Task: estimate the r²SCAN+rVV10 result for MgMoTeO<sub>6</sub> [P2<sub>1</sub>2<sub>1</sub>2].
Answer: theoretical density 4.91 g/cc, E<sub>hull</sub> (compound itself excluded from the hull) 11 meV atom⁻¹ and cohesive energy per atom 5.10 eV atom⁻¹

Task: estimate the r²SCAN+U+rVV10 result for Na<sub>3</sub>Mn<sub>2</sub>Br<sub>8</sub> [C2/m].
Answer: closest Mn–Br contact distance 2.51 angstrom and closest Na–Br contact distance 2.85 angstrom

Q: What does DFT-r2SCAN give for Hf2ZrGa4 [I4/mmm]?
A: The magnitude of the Zr quadrupole coupling constant is 47.5 MHz, the frequency of the uppermost Zr NQR line is 14.2 MHz, the EFG V<sub>zz</sub> (Ga) is -6.55 ×10²¹ V/m², the η<sub>Q</sub>(Ga) is 0.70, the magnitude of the Ga quadrupole coupling constant is 27.1 MHz and the frequency of the uppermost Ga NQR line is 14.6 MHz.

Q: What does DFT-HSE06 give for Ga<sub>4</sub>NAs<sub>2</sub>Sb [I-42m]?
A: The formation energy from the elements is -0.3 eV atom⁻¹.

Q: What does DFT-r2SCAN give for Ba<sub>2</sub>MgAu<sub>4</sub>Zn<sub>3</sub> [P-4m2]?
A: The closest Au–Zn contact distance is 2.65 angstrom, the closest Mg–Au contact distance is 2.73 angstrom and the closest Ba–Au contact distance is 3.43 angstrom.

Task: estimate the DFT-r2SCAN result for ScTi<sub>2</sub>Ru<sub>3</sub> [P4/mmm].
Answer: Im ε<sub>inter</sub> at ħω = 0.5 eV 26, Im ε<sub>inter</sub> at ħω = 0.75 eV 15, Im ε<sub>inter</sub> at ħω = 1 eV 6.8, Im ε<sub>inter</sub> at ħω = 1.25 eV 7.4, Im ε<sub>inter</sub> at ħω = 1.5 eV 16 and Im ε<sub>inter</sub> at ħω = 2 eV 35

Task: estimate the DFT-r2SCAN result for Pt<sub>2</sub>Si on Si(111), with segregated Se.
Answer: interfacial energy 0.43 J/m2

Task: estimate the DFT-HSE06 result for a chemically disordered alloy of CdMgSe (Cd fraction 0.371) [F-43m].
Answer: calculated band gap with SOC 2.62 eV and calculated bandgap bowing coefficient b 0.54 eV

Task: estimate the DFT-r2SCAN result for Tl3Ga9O2S13 [P-6].
Answer: electron density-of-states effective mass 2.9 m_e, effective density of states for electrons at T = 300 K 1.2e+20 cm^-3, energy distance from the lowest conduction band to the next 0.32 eV, hole effective mass m<sub>p</sub>* 2.8 m_e, m<sub>h</sub>* (DOS) 4.3 m_e and hole effective density of states (Nv) at 300 K 2.3e+20 cm^-3

Q: What does DFT-r2SCAN give for Ca<sub>2</sub>ZnSn [P2<sub>1</sub>/m]?
A: The average QTAIM charge of Ca is 1.35 e, the average QTAIM charge of Zn is -0.93 e and the average QTAIM charge of Sn is -1.78 e.

When HgCl2 (Pnma) is measured, a = 12.776, b = 5.986, c = 4.333 Å (on the paper's own axes).
Task: estimate the HSE06+D3 result for HgCl2 [Pnma] (+1.5% biaxial strain in the (100) plane) (remark: doubtful: two programs disagree under rev-vdW-DF2).
Answer: b lattice parameter 6.268 angstrom

As measured, U2Ti3Si4 (P21/c) has a volume of 17.27 Å³/atom (diffraction).
Q: What does DFT-r2SCAN give for U<sub>2</sub>Ti<sub>3</sub>Si<sub>4</sub> [P2<sub>1</sub>/c]?
A: The cell volume per atom is 18 A^3/atom.

Task: estimate the PET-MAD-S 1.6 (machine-learned potential) result for CdSn<sub>2</sub>Se<sub>2</sub>Te [P3m1] (+3% biaxial strain parallel to (0001), zero out-of-plane strain).
Answer: lowest q = 0 optical phonon frequency ν<sub>opt</sub> (minus sign if imaginary) 25.42 1/cm

Task: estimate the MACE-MPA-0 (machine-learned potential) result for LaCeCuO<sub>4</sub> [Cmcm] (remark: doubtful: the cell and its end members may not have kept one structure).
Answer: enthalpy of mixing ΔH<sub>mix</sub> from the I4/mmm end members La<sub>2</sub>CuO<sub>4</sub> and Ce<sub>2</sub>CuO<sub>4</sub> -43.85 meV atom⁻¹

Task: estimate the DFT-HSE06 result for Y3GaO6 [Cmc21] (-1% biaxial strain in the (001) plane).
Answer: cell volume per atom 13 A^3/atom

Task: estimate the r²SCAN with spin–orbit coupling result for BaCdZn<sub>2</sub>F<sub>8</sub> [P-1].
Answer: valence-band spin splitting Δ<sub>v</sub> 0.00 meV, valence-band spin-splitting constant 0.00 eV Å, conduction-electron spin splitting 0.00 meV and k-linear conduction-band spin-splitting coefficient 0.00 eV Å